We ran MACE-MPA-0 (machine-learned potential) on Fe4IrNiGe2 in P-4m2 (remark: doubtful: it relaxed to a cell whose proportions differ from the given one's by over 8%) and found that its compression modulus is 187 GPa.

We ran DFT (r2SCAN) on Sc3AlO6 in R-3 and found that its electric field gradient V_zz at Sc is -3.11 ×10²¹ V/m², its η_Q(Sc) is 0.37, its unsigned quadrupole coupling constant (QCC) of Sc is 16.6 MHz and its highest ν_NQR(Sc) is 3.50 MHz.

We ran BEEF-vdW on Na on the Sr site (10-fold site) in Sr3TiO5 in I4/mcm (1 of 12 replaced) and found that its energy of substitution is 3.71 eV.

We ran DFT (r2SCAN) on Sc3Cu4Si4 in Immm and found that its intensity reflection coefficient at 450 nm is 49 %, its intensity reflection coefficient at 550 nm is 51 %, its intensity reflection coefficient at 633 nm is 50 % and its intensity reflection coefficient at 650 nm is 50 %.

When CuMg2IrO6 in P1 is calculated with DFT (r2SCAN), the hole effective mass at 20° from the normal to the ac plane is 1.9 m_e, the m_h* at 20° from [1−1−1] is 5.5 m_e and the m_h* at 7° from [101] is 15 m_e.

When mobile electrons in scandium oxide in R-3c is calculated with HSE06+SOC, the 900 K Seebeck coefficient when doped to 1e+18 carriers per cubic centimeter is -866 uV/K, the 900 K Seebeck coefficient when doped to 1e+19 carriers per cubic centimeter is -668 uV/K, the 900 K Seebeck coefficient when doped to 1e+20 carriers per cubic centimeter is -469 uV/K and the 900 K Seebeck coefficient when doped to 1e+21 carriers per cubic centimeter is -272 uV/K.

When the (10-11) surface of BaMgNiF6 in P-31c (ending in F over F and Mg, from the bulk band edges) is calculated with r2SCAN+U, the surface electron affinity is 2.01 eV.

We ran DFT (r2SCAN) on Sr3Co4Ge4 in I-43m and found that its unsigned quadrupole coupling constant (QCC) of Co is 21.1 MHz, its highest ν_NQR(Co) is 4.52 MHz, its electric field gradient V_zz at Ge is -9.18 ×10²¹ V/m², its η_Q(Ge) is 0.00, its unsigned quadrupole coupling constant (QCC) of Ge is 43.5 MHz and its highest ν_NQR(Ge) is 7.25 MHz.

When ScZr2Ga in P4/mmm is calculated with DFT (r2SCAN), the product of resistivity and electron mean free path along the least favourable axis is 16.9 ×10⁻¹⁶ Ω m².

When TlTeS in Cmcm (at 4.5 GPa) is calculated with HISS (remark: doubtful: it relaxed to a cell whose proportions differ from the given one's by over 8%), the softest optical mode frequency at q = 0 (negative if unstable) is -78.73 cm-1.

When Zr5SbAs2 in I4/mcm is calculated with DFT (r2SCAN), the electric field gradient V_zz at Sb is 6.78 ×10²¹ V/m², the η_Q(Sb) is 0.00, the unsigned quadrupole coupling constant (QCC) of Sb is 89.0 MHz, the highest ν_NQR(Sb) is 26.7 MHz, the electric field gradient V_zz at As is 6.11 ×10²¹ V/m² and the η_Q(As) is 0.52.

When RbAl(SeO4)2 in P-3m1 is calculated with DFT (r2SCAN), the energy offset between the first and second valence bands is 0.00 eV.

We ran r2SCAN+rVV10 with HSE06 band edges on the cubic potassium chloride (100)/orthorhombic potassium trisulfide (110) interface and found that its valence band lineup (KCl measured from K2S3) is -2.81 eV and its conduction band lineup (KCl measured from K2S3) is 1.42 eV.

When Y4Ni2GaGe4 in C2/m is calculated with DFT (r2SCAN), the average volume per atom is 19.3 Å³/atom.

We ran DFT (r2SCAN) on Fe3IrSi4 in R3 (remark: the magnetic order is undecided) and found that its max. atomic moment is 1.62 Bohr magnetons, its volume magnetization μ_0M is 0.00 T, its magnitude of the spin polarization at the Fermi level is 0.00 % and its ferromagnetic stabilization energy relative to the lowest competing magnetic order is -4 meV per magnetic atom.

When SrBe2N2 in I4/mcm (600 K) is calculated with DFT (r2SCAN), the lattice thermal conductivity along the a axis is 11 W/(m K), the b-axis lattice thermal conductivity is 11 W/(m K) and the lattice thermal conductivity κ_l in the c direction is 3.5 W/(m K).

When Ba3Sc2PuO9 in P-3m1 is calculated with r2SCAN+U, the ΔE_f is -3.39 eV/atom.

When ScPd4Al3 in R-3m is calculated with DFT (r2SCAN), the product of resistivity and electron mean free path along the least favourable axis is 11.3 ×10⁻¹⁶ Ω m².

When tetragonal titanium aluminide (001) on a trigonal CaCd2As2 (10-11) substrate is calculated with r2SCAN+rVV10 with HSE06 band edges (remark: this method failed a lab check: a barrier's change between two metals on one substrate), the n-SBH is 0.24 eV and the p-SBH is 0.67 eV.

When lithium lead iodide in P21/m is calculated with r2SCAN+rVV10, the electric field gradient V_zz at Li is 0.027 ×10²¹ V/m², the η_Q(Li) is 0.84, the unsigned quadrupole coupling constant (QCC) of Li is 0.026 MHz, the highest ν_NQR(Li) is 0.014 MHz, the electric field gradient V_zz at Pb is 2.83 ×10²¹ V/m² and the η_Q(Pb) is 0.76.

Experiment gives TiO2 (I41/amd) a smallest direct gap of 3.98 eV (anatase, experiment quoted from earlier work). We ran HSEsol on anatase titanium dioxide and found that its calculated direct band gap is 3.818 eV.

We ran DFT (r2SCAN) on Ba2Pt5Cu5 in Pmmm and found that its lightness (L*) is 81, its CIE a* is 0.00, its CIELAB b* is 2 and its CIELAB chroma C* is 2.

When MgGa2Te4 in I-4 is calculated with DFT (r2SCAN), the modulus of rigidity (G) is 17 GPa and the E-modulus is 42 GPa.

We ran DFT (r2SCAN) on La3CmO7 in Cmcm and found that its electron effective mass is 4.50 m_e.